Computed values

indium monoselenide (R-3m, No. 166); HSE06; calculated energy band gap: 1.11 eV; vs expt.: InSe (R3m): band gap 1.26 eV (300 K, Photoluminescence)
Li2In3 (P4/m, No. 83); r2SCAN; total magnetic moment per atom: 0.00 μB/atom